Calculated properties

When beta-BaO8P2Zr is calculated with HSE06+BSE, the electron–hole binding energy of the lowest direct excitonic state is 1.300 eV, the lowest bright exciton energy is 4.899 eV and the RI at 589 nm (incl. excitons) is 1.763. When CdB2O4 (cadmium metaborate) in I4/m is calculated with HSE06+BSE, the electron–hole binding energy of the lowest direct excitonic state is 0.737 eV and the RI at 589 nm (incl. excitons) is 1.846. When AuInS2 in P42/m is calculated with HSE06+BSE, the electron–hole binding energy of the lowest direct excitonic state is 0.867 eV, the lowest bright exciton energy is 3.371 eV and the RI at 589 nm (incl. excitons) is 2.333. When AlO4ScZn in R3m (-2.4% uniaxial strain parallel to [0001]) is calculated with HSE06+BSE, the electron–hole binding energy of the lowest direct excitonic state is 0.479 eV, the lowest bright exciton energy is 4.709 eV and the RI at 589 nm (incl. excitons) is 2.001. When Mg2GeO4 (magnesium orthogermanate) in I-42d is calculated with HSE06+BSE, the electron–hole binding energy of the lowest direct excitonic state is 0.764 eV, the lowest bright exciton energy is 4.409 eV and the RI at 589 nm (incl. excitons) is 1.746. Measurements on Mg2GeO4 (Fd-3m) find a refractive index of 1.769 (powder, at 589 nm, grain immersion in white light). We ran HSE06+BSE on CaBi2O6 in P-31m (remark: doubtful: the reference from which the result counts may be unsound) and found that its electron–hole binding energy of the lowest direct excitonic state is 0.506 eV. When Br6Na2Zr in Fm-3m is calculated with HSE06+BSE, the electron–hole binding energy of the lowest direct excitonic state is 1.341 eV and the lowest bright exciton energy is 2.698 eV. We ran HSE06+BSE on anatase titanium(IV) oxide in I41/amd (biaxial ε∥ = +2%, (100) plane) and found that its electron–hole binding energy of the lowest direct excitonic state is 0.345 eV, its lowest bright exciton energy is 3.587 eV and its RI at 589 nm (incl. excitons) is 2.561. Experimentally, TiO2 (I41/amd) has an exciton binding of 0.18 eV (for the direct exciton, relative to the direct gap, at 20 K, by photoemission and ellipsometry, on an n-doped single crystal). Experimentally, unstrained TiO2 (anatase, I41/amd) has a refractive index of 2.52. When CrLu2O6 in I-42m ([110]–[001] shear strain: +1.5%) is calculated with HSE06+BSE (remark: doubtful), the electron–hole binding energy of the lowest direct excitonic state is 1.674 eV and the lowest bright exciton energy is 2.609 eV. We ran G0W0+BSE on F8NbTl in Amm2 and found that its electron–hole binding energy of the lowest direct excitonic state is 1.123 eV and its RI at 589 nm (incl. excitons) is 1.687. We ran HSE06+BSE on AlCl6In in C2 (biaxial ε∥ = +0.5%, (001) plane) and found that its electron–hole binding energy of the lowest direct excitonic state is 1.315 eV, its lowest bright exciton energy is 4.234 eV and its RI at 589 nm (incl. excitons) is 1.941. We ran G0W0+BSE on C3H6MoN2O6 in P21/m and found that its electron–hole binding energy of the lowest direct excitonic state is 2.680 eV and its RI at 589 nm (incl. excitons) is 1.731. When BSe (boron monoselenide) in P-3m1 is calculated with HSE06+BSE, the electron–hole binding energy of the lowest direct excitonic state is 0.303 eV, the lowest bright exciton energy is 3.589 eV and the RI at 589 nm (incl. excitons) is 2.919. When RbLi2F3 in Immm is calculated with HSE06+BSE, the electron–hole binding energy of the lowest direct excitonic state is 1.686 eV, the lowest bright exciton energy is 7.930 eV and the RI at 589 nm (incl. excitons) is 1.530. We ran HSE06+BSE on beta-dialuminium titanium pentaoxide in Cmcm (biaxial ε∥ = +2.4%, (001) plane) and found that its electron–hole binding energy of the lowest direct excitonic state is 1.177 eV, its lowest bright exciton energy is 3.714 eV and its RI at 589 nm (incl. excitons) is 2.063. In experiments on unstrained Al2TiO5 (Cmcm), the refractive index is 2.025 (at 589 nm, least principal value). When BCl3 (boron(III) chloride) in P63/m (1 GPa) is calculated with HSE06+BSE, the electron–hole binding energy of the lowest direct excitonic state is 3.134 eV, the lowest bright exciton energy is 4.879 eV and the RI at 589 nm (incl. excitons) is 1.782. We ran G0W0+BSE on LaNbO4 in Cmc21 (remark: doubtful) and found that its electron–hole binding energy of the lowest direct excitonic state is 0.516 eV, its lowest bright exciton energy is 4.193 eV and its RI at 589 nm (incl. excitons) is 2.340. In the lab, LaNbO4 (C2/c) shows a refractive index of 2.087 (at 589 nm, least principal value). We ran HSE06+BSE on tetragonal potassium metaniobate (biaxial ε∥ = +1%, (110) plane) and found that its electron–hole binding energy of the lowest direct excitonic state is 0.495 eV, its lowest bright exciton energy is 3.313 eV and its RI at 589 nm (incl. excitons) is 2.377. In the lab, unstrained KNbO3 (Amm2) shows a refractive index of 2.3. We ran G0W0+BSE on MgO in P63/m and found that its electron–hole binding energy of the lowest direct excitonic state is 0.996 eV and its RI at 589 nm (incl. excitons) is 1.596. In the lab, MgO (Fm-3m) shows an exciton binding energy of 89 meV and a refractive index of 1.7366 (at 589 nm, isotropic). We ran HSE06+BSE on KO in P-62m and found that its electron–hole binding energy of the lowest direct excitonic state is 2.815 eV. We ran HSE06+BSE on Ba2O6SrU in Fm-3m (remark: doubtful) and found that its electron–hole binding energy of the lowest direct excitonic state is 1.772 eV. When K2MoO4 in Fd-3m (on the lattice of Ag2MoO4) is calculated with HSE06+BSE, the electron–hole binding energy of the lowest direct excitonic state is 3.020 eV, the lowest bright exciton energy is 3.680 eV and the RI at 589 nm (incl. excitons) is 1.790. When AuCl3Pb in Pm is calculated with HSE06+BSE, the electron–hole binding energy of the lowest direct excitonic state is 1.161 eV, the lowest bright exciton energy is 3.532 eV and the RI at 589 nm (incl. excitons) is 2.200. We ran G0W0+BSE on wolframite-type MgWO4 in P2/c (+1% biaxial strain in the (001) plane) and found that its electron–hole binding energy of the lowest direct excitonic state is 1.091 eV, its lowest bright exciton energy is 4.495 eV and its RI at 589 nm (incl. excitons) is 2.127. As measured, unstrained MgWO4 (P2/c) has a refractive index of 2.016 (at 1064 nm, middle principal value, prisms).